Simulation summary

Task: estimate the HISS result for the tetragonal Cu3InSe4 (100) surface (No. 121) (14.0 Å thin film) (remark: doubtful: it includes the strain energy of another functional's geometry).
Answer: γ_surf 0.69 J/m^2

Q: What does r²SCAN give for InGa6P5As2 (R3m) (-0.75% uniaxial strain along [11-20]) (remark: without LO-TO splitting)?
A: The highest optical phonon frequency at Γ is 383 cm-1.

Task: estimate the r2SCAN+rVV10 with HSE06 band edges result for a P-on-S substitution (P_S) in wurtzite cadmium monosulfide (No. 186) (at the allowed chemical potentials that minimize its formation energy) (remark: further charges may be stable).
Answer: defect formation energy at mid-gap 1.16 eV

Task: estimate the r²SCAN result for monoclinic Pt3Si.
Answer: stiffness matrix element C11 320 GPa, stiffness matrix element C12 190 GPa, stiffness matrix element C13 201 GPa, stiffness matrix element C22 292 GPa, stiffness matrix element C23 160 GPa and stiffness matrix element C33 277 GPa

Q: What does r2SCAN with HSE06 band edges give for a F vacancy defect (v_F) in hexagonal BaGa(BO3)F2 (No. 176) (at the allowed chemical potentials that minimize its formation energy)?
A: The E_f(q = +1, E_F = E_VBM) is -3.56 eV, the E_f(q = 0, E_F = E_VBM) is 1.65 eV and the E_f(q = -1, E_F = E_VBM) is 6.44 eV.

Task: estimate the HSE result for BaNiSe2O8 (R-3).
Answer: 589 nm extinction coefficient 0.000

Task: estimate the r²SCAN result for hexagonal HfV2 (No. 194).
Answer: formation energy 0.02 eV per atom

Q: What does r2SCAN+rVV10 give for CuAlSe2(110) with a PrPt2(110) overlayer?
A: The shortest interatomic distance across the interface is 2.46 Å and the interfacial dipole is -1.79 eV.

Q: What does r²SCAN give for hexagonal ZnS (zinc monosulfide) (No. 186)?
A: The maximum e_33 over all directions is 0.16 C m⁻², the maximum d_33 over all directions is 1.6 pC/N, the maximum shear piezoelectric coefficient d is 2.5 pC/N, the magnitude of d_h is 0.0 pC/N, the maximum longitudinal piezoelectric voltage coefficient is 20.6 mV m/N and the maximum thickness-mode electromechanical coupling coefficient k_t² is 0.2 %.

Q: What does PET-OMat-S (machine-learned potential) give for cubic HfAuCu4 (No. 216)?
A: The lowest zone-centre optic mode frequency (negative when imaginary) is 98.22 cm-1.

Task: estimate the HSE result for a Br-on-Se substitution (Br_Se) in 3R-indium(II) selenide (Wyckoff site 3a, x = 0, y = 0, z = 0.28).
Answer: (+/0) donor level above the valence band 1.13 eV and (+/0) donor level below the conduction band 0.02 eV

Task: estimate the r²SCAN result for a neutral O vacancy defect (v_O) in orthorhombic Nb2O5 (diniobium pentoxide) (No. 19) (4a position, fractional coordinates 0.14, 0.61, 0.39, oxygen-rich environment).
Answer: E_f 5.11 eV

Task: estimate the r²SCAN result for Ag3In(PO4)2 (C2/m).
Answer: average Bader volume of Ag 18.3 Å³, average Bader volume of In 11.1 Å³, average Bader volume of P 2.8 Å³ and average Bader volume of O 13.2 Å³

Q: What does GGA-PBEsol give for tetragonal Ca4BiTe2Br (No. 139) (remark: doubtful)?
A: The one-third of the trace of the high-frequency dielectric tensor is 7.674 and the isotropically averaged refractive index n(λ → ∞) is 2.770.

Experimentally, CdSe (P63mc) has a volume of 28.05 Å³/atom (diffraction).
Q: What does PET-OMat-S+D3(BJ) (machine-learned potential) give for rhombohedral CdSe (cadmium(II) selenide) (No. 166)?
A: The mean atomic volume is 26.9 Å³ per atom.

Task: estimate the r2SCAN+rVV10 result for rhombohedral As2Se2S (No. 160) (remark: has imaginary modes).
Answer: min. phonon freq. (imag. as negative) -82 cm-1, highest lattice vibrational frequency 300 cm-1 and maximum longitudinal phonon frequency at the Gamma point 300 cm-1

Task: estimate the r2SCANh result for orthorhombic BaIn2Te4 (No. 66).
Answer: formation energy -1.03 eV per atom

In experiments on Nb2F5 (Im-3m), the density is 4.91 g/cm³ (cubic).
Task: estimate the r²SCAN result for cubic Nb2F5 (No. 229).
Answer: E_above_hull 0.0 meV atom⁻¹, E_coh per atom 5.49 eV per atom and ρ_calc 5.07 g cm⁻³

Task: estimate the r2SCAN+rVV10 with HSE06 band edges result for a Tb vacancy defect (v_Tb) in monoclinic Cs3Tb2DyS6 (No. 12) (remark: further charges may be stable).
Answer: zero-phonon line (ZPL) for electron capture at q = -2 1.48 eV, E_rel (e⁻ capture at q = -2) 0.53 eV, average vibrational quantum for electron capture by a centre of charge -2 21 meV, lower bound to the Huang-Rhys S factor for electron capture at a centre in charge state -2 25.6, classical ΔE_b for nonradiative electron capture at charge -2 0.42 eV and PL peak position for radiative electron capture by the -2 charge state 0.95 eV

Task: estimate the r2SCAN+rVV10 result for Ba5AuBi2O (P4/mmm).
Answer: plasma frequency ω_p 1.62 eV, root mean square (RMS) electron velocity on the Fermi surface 3.36 ×10⁵ m/s, ρ_0 × λ 69.7 ×10⁻¹⁶ Ω m², plasma frequency along the direction where it is lowest 0.46 eV, largest intraband plasma frequency 1.96 eV and product of resistivity and electron mean free path along the most favourable axis 47.5 ×10⁻¹⁶ Ω m²

Task: estimate the r²SCAN result for monoclinic Sc3Zn2Al4 (No. 12).
Answer: d_NN(Zn–Al) 2.51 Å and d_NN(Sc–Al) 2.96 Å

Q: What does HSE give for interstitial Fe in diamond cubic Si (Fd-3m)?
A: The defect magnetic moment μ in the q = +1 state is 3 μB and the defect magnetic moment μ in the q = 0 state is 2 μB.

Task: estimate the r2SCAN+rVV10 with HSE06 band edges result for a tetragonal GeO2(100)/HgCdTe2(100) [zincblende (110)] junction.
Answer: valence band step from the substrate to the film -3.93 eV and conduction band step from the substrate to the film -0.614 eV

Q: What does r2SCAN+rVV10 shifted to the HSE06 gap give for monoclinic Na2Pb3ThS6 (No. 12)?
A: The calculated absorption edge offset above E_g is 0.45 eV, the threshold energy for direct absorption of 10 per micrometer is 3.43 eV, the direct-transition absorption coefficient α(589 nm) is 0.00 per μm and the ideal PCE at 0.5 μm absorber thickness (direct transitions only) is 4.8 %.

Q: What does r²SCAN give for Sr3Ag3In8 (Immm)?
A: The ε_2 at 0.5 eV excluding the intraband (Drude) term is 32, the ε_2 at 0.75 eV excluding the intraband (Drude) term is 40, the ε_2 at 1 eV excluding the intraband (Drude) term is 48, the ε_2 at 1.25 eV excluding the intraband (Drude) term is 34, the ε_2 at 1.5 eV excluding the intraband (Drude) term is 31 and the ε_2 at 2 eV excluding the intraband (Drude) term is 26.

Q: What does r²SCAN give for orthorhombic Mg8In2Ga3 (No. 65)?
A: The formation energy is -0.07 eV per atom.

Task: estimate the HSE result for cubic Tm2O3 (thulium sesquioxide) (No. 206) (remark: 4f moments left out).
Answer: net magnetization 0.00 μ_B/atom

Task: estimate the r²SCAN result for monoclinic Cu2HfS3 (No. 12).
Answer: per-atom electron population of the occupied Cu(3d) states 9.7, occupied Cu 3d band center relative to the valence band maximum -2.30 eV, per-atom electron population of the occupied Hf(5d) states 2.8, per-atom electron population of the occupied S(3p) states 4.7 and occupied S 3p band center relative to the valence band maximum -3.76 eV

Q: What does r2SCAN+rVV10 give for P63/mmc MnSb(10-11) on Cmcm ZrSi(111)?
A: The work of separation is 1.93 J/m^2, the shortest interatomic distance across the interface is 2.32 Å and the contact potential is -0.717 eV.

Q: What does r2SCAN+D3(BJ) give for Sr2ScBiO6 (I4/m)?
A: The lowest zone-centre optic mode frequency (negative when imaginary) is -82.77 cm-1, the one-third of the trace of the high-frequency dielectric tensor is 4.357, the isotropically averaged refractive index n(λ → ∞) is 2.087 and the linear birefringence (e-ray index minus o-ray index) is 0.026.

Task: estimate the r2SCAN with HSE06 band edges result for the Hf3Ge2/Ge(110) contact.
Answer: Φ_Bn 0.399 eV and Φ_Bp 0.254 eV

Q: What does r²SCAN give for the monoclinic La3Au4Al2 (20-1) surface (No. 12) (outermost layer La, subsurface Au)?
A: The directionally averaged tensile surface stress is -0.4 N/m.